Formula  Space group  Method  E_f [eV/atom]  experiment
Ag2As  P4/nmm, #129  PET-OMat-S (machine-learned potential)  0.1  -
BeC4N2Si5  P-4m2, #115  r²SCAN  -0.6  -
AgCNS  P2_1/m, #11  r2SCAN+D3(BJ)  0.2  AgCNS (C2/c): formation enthalpy = 88 kJ/mol (298 K)
WMo2O8  P-3m1  r2SCAN+rVV10  -2.1  -